Simulation summary

Pd2Au3In [Fddd], neutral In vacancy, 36-atom cell | DFT-r2SCAN | mean outward shift of the defect site's first shell of neighbours: -0.041 Å | largest shift of a host atom: 0.110 Å
AgSnF6 [P-1] | DFT-r2SCAN | gap slope with pressure: -1.8 meV/GPa | calculated gap slope with log volume: 0.03 eV | calculated least direct gap slope with log volume: 0.06 eV | log moment slope with log volume: -0.04 | hydrostatic bulk modulus: 19.7 GPa
SrSc2O4 [Pnma, orthorhombic], interstitial H atom (H_i) | DD-RSH-CAM | transition level above valence band (+1/-1): 5.05 eV | transition level below conduction band (+1/-1): 1.48 eV
Si5C3 [R3m] | GFN1-xTB (tight binding) | density of states within about 0.2 eV of the Fermi level: 0.134 states/eV per atom
LaAsO [Cmcm, orthorhombic] | DFT-r2SCAN | bulk modulus: 74 GPa
Mg5SSeTe3 [R3m, rhombohedral] | DFT-HSE06 | formation energy: -1.18 eV/atom
Ba2Rh2In [C2/c, monoclinic] | DFT-r2SCAN | formation energy: -0.42 eV/atom
CaCu2O2 [I41/amd], element: Ca | r2SCAN+U, harmonic | lowest optical phonon at Γ (negative if imaginary) by r2SCAN+U: 49 cm⁻¹ | highest phonon at Γ without the LO shift by r2SCAN+U: 623 cm⁻¹ | lowest phonon among the waves that double the cell (negative if imaginary) by r2SCAN+U: -24 cm⁻¹ | most imaginary phonon (negative, or 0 if there is none) by r2SCAN+U: -24 cm⁻¹ | top of the phonon spectrum by r2SCAN+U: 688 cm⁻¹
YMnGe [Pnma, orthorhombic] | DFT-r2SCAN | rms displacement along one axis at 0 K (Y): 0.038 Å | rms displacement along one axis at 0 K (Mn): 0.046 Å | rms displacement along one axis at 0 K (Ge): 0.041 Å
Ca3PtZn8 [R-3m, rhombohedral] | DFT-r2SCAN | permittivity at 633 nm (ε1): -11 | permittivity at 633 nm (ε2): 22
NaAu2Sb2 [C2/m, monoclinic] | r2SCAN+rVV10 | formation energy: -0.23 eV/atom
Sr2Ca6Ir [Fm-3m, cubic] | DFT-r2SCAN | states at the Fermi level: 0.82 per eV per atom
Co2PtAl4 [R-3m, rhombohedral] | DFT-HSE06 | lowest optical phonon at the zone centre (negative if imaginary): 158.1 cm⁻¹
Mg5Pt [Pmma, orthorhombic] | DFT-r2SCAN | colour CIELAB (L*): 92 | colour CIELAB (a*): 2 | colour CIELAB (b*): 2 | colour CIELAB (C*): 3
Ga4AsPSb2 [C2/m, monoclinic], superlattice, 1/1 stacking | r2SCAN-L | density of states within about 0.4 eV of the Fermi level: 0.428 states/eV per atom
HfVB2 [Amm2, orthorhombic] | DFT-r2SCAN | elastic constant (C11): 522 GPa | elastic constant (C12): 84.7 GPa | elastic constant (C13): 107 GPa | elastic constant (C22): 406 GPa | elastic constant (C23): 139 GPa | elastic constant (C33): 384 GPa
Na3H2Cl [P-3m1, trigonal] | DFT-r2SCAN | volume: 17.0 Å³/atom
NbRhPb [F-43m] | DFT-r2SCAN (remark: doubtful) | hole mass (harmonic mean over directions): 0.448 m_e
amorphous Fe61B33Ta6 | DFT-r2SCAN (remark: a learned potential made the glass) | density: 8.080 g/cm³ | formation energy: -0.055 eV/atom
Cu2GeS3 [Imm2] | PET-MAD-S 1.6 (machine-learned potential) | energy relative to the Cmc21 structure: -1.880 meV/atom
α-quartz SiO2, Ga–Sn defect pair (Ga_Si–Sn_Si) | DFT-HSE06 | binding energy (positive if they attract) (Fermi level at mid-gap): -0.05 eV | binding energy (positive if they attract) (between neutral defects): 0.16 eV
Y2Cu3Ga [Imm2] | DFT-r2SCAN | mean Bader charge (Y): 1.71 e | mean Bader charge (Cu): -0.88 e | mean Bader charge (Ga): -0.78 e
Ca2YWO6 [P21/c, monoclinic] | DFT-HSE06 | sizes of the largest moments within atomic spheres (W): 0.43 μB
MgTa2O6 [P321, trigonal], electron carriers | HSE06 + SOC | Seebeck coefficient at 900 K (doping 1e+18 per cm³): -764 μV/K | Seebeck coefficient at 900 K (doping 1e+19 per cm³): -565 μV/K | Seebeck coefficient at 900 K (doping 1e+20 per cm³): -368 μV/K | Seebeck coefficient at 900 K (doping 1e+21 per cm³): -176 μV/K
HfSnS3 [Pnma, orthorhombic], Nb at the Hf position (Nb_Hf) | r2SCAN+rVV10 with HSE06 band edges | transition level above valence band (+1/0): 0.84 eV | transition level below conduction band (+1/0): 0.83 eV | transition level above valence band (0/-1): 1.15 eV | transition level below conduction band (0/-1): 0.52 eV | transition level above valence band (-1/-2): 1.53 eV | transition level below conduction band (-1/-2): 0.14 eV
wolframite-type MgMoO4 [P2/c] | r2SCANh | calculated band gap: 3.79 eV [lab value: MgMoO4 (C2/m): band gap 4.97 eV (single crystal, optical absorption edge)]
MgNi5 [Cmmm, orthorhombic] | DFT-PBEsol | formation energy: -0.03 eV/atom
Pt5AlGe [P4/mmm, tetragonal] | DFT-r2SCAN | mean Bader basin volume (Pt): 18.5 Å³ | mean Bader basin volume (Al): 5.1 Å³ | mean Bader basin volume (Ge): 11.3 Å³
LaF3 [Pmmn, orthorhombic] | DFT-r2SCAN | strongest infrared line: 173 cm-1 | strongest infrared line's intensity: 459 km/mol | total infrared intensity: 1308 km/mol | highest polar longitudinal frequency: 477 cm-1
LaMoN3 [C2/c, monoclinic] | DFT-r2SCAN | density: 5.63 g/cm³ | energy above competing phases: -10 meV/atom | cohesive energy: 5.89 eV/atom
TiTa4Ir5 [P4/mmm] | DFT-r2SCAN | interband ε2 (3 eV): 27 | interband ε2 (5 eV): 15
ordered In0.25Ga1.75O3 [P-1, triclinic] | DFT-r2SCAN | rms displacement at 298 K (In, a): 0.062 Å | rms displacement at 298 K (In, b): 0.065 Å | rms displacement at 298 K (In, c): 0.065 Å | rms displacement at 298 K (Ga, a): 0.066 Å | rms displacement at 298 K (Ga, b): 0.066 Å | rms displacement at 298 K (Ga, c): 0.063 Å